Computed values

Within PBE0, monoclinic K3Cr2P3S12 [P2_1/c, #14] (remark: it relaxed far from the starting structure) is found to have a volume per atom of 28.5 Å³/atom. In experiments on it, the volume is 26.15 Å³/atom (diffraction). tetragonal Cu9Ni2Au [P4/mmm, #123] was studied in LDA (remark: doubtful: it includes the strain energy of another functional's geometry), where its ΔE_f equals 0.00 eV/atom. Within r2SCAN shifted to the HSE06 gap, monoclinic RbHgF4 [C2/c, #15] is found to have a RI (λ = 589 nm, ⊥ ab plane) of 1.48, a RI at 589 nm (along a) of 2.06 and a n_b(589 nm) of 2.18. monoclinic Ca5Sn4 [C2/m, #12] was studied in r²SCAN, where its imaginary dielectric function ε_2 (interband only) at 3 eV equals 12 and its imaginary dielectric function ε_2 (interband only) at 5 eV equals 5.6. Within r²SCAN, tetragonal Sr2MgAg4In3 [P-4m2, #115] is found to have an Ag–In nearest-neighbor distance of 2.74 angstrom, a Mg–Ag nearest-neighbor distance of 2.81 angstrom and a Sr–In nearest-neighbor distance of 3.55 angstrom. Sr3Ca3GeO8 [C2/m] (-1.5% biaxial strain in the (001) plane) was studied in PBEsol, where its low-frequency dielectric constant equals 17.6. Within r²SCAN, hexagonal K2ThF6 [P-62m, #189] is found to have a ΔE_f of -3.89 eV/atom. Within r²SCAN, tetragonal MgV2Pt9 [P4/mmm, #123] is found to have a V_zz(Mg) of 0.26 ×10²¹ V/m², a magnesium electric field gradient (EFG) asymmetry parameter of 0.00, a magnitude of C_Q(Mg) of 1.24 MHz, a highest ν_NQR(Mg) of 0.371 MHz, a V_zz(V) of -2.89 ×10²¹ V/m² and a vanadium electric field gradient (EFG) asymmetry parameter of 0.00. triclinic BaV3(BO3)4 [P1, #1] was studied in r2SCAN+U, where its V_zz(Ba) equals -8.64 ×10²¹ V/m², its barium electric field gradient (EFG) asymmetry parameter equals 0.55, its magnitude of C_Q(Ba) equals 49.3 MHz and its highest ν_NQR(Ba) equals 25.9 MHz. Within r²SCAN, the (10-1) surface of Zr6C3O2 [C2/m] (slab: large) is found to have an E_ad of H using r²SCAN of -0.71 eV. Within r²SCAN, orthorhombic MnCoNi4 [Pmm2, #25] (at 5 GPa) is found to have a volume per atom of 10.8 Å³/atom. hexagonal SrCa5Mg3 [P6_3/mcm, #193] was studied in r²SCAN, where its Ca–Mg nearest-neighbor distance equals 3.34 angstrom, its Ca–Ca nearest-neighbor distance equals 3.64 angstrom and its Sr–Sr nearest-neighbor distance equals 3.64 angstrom.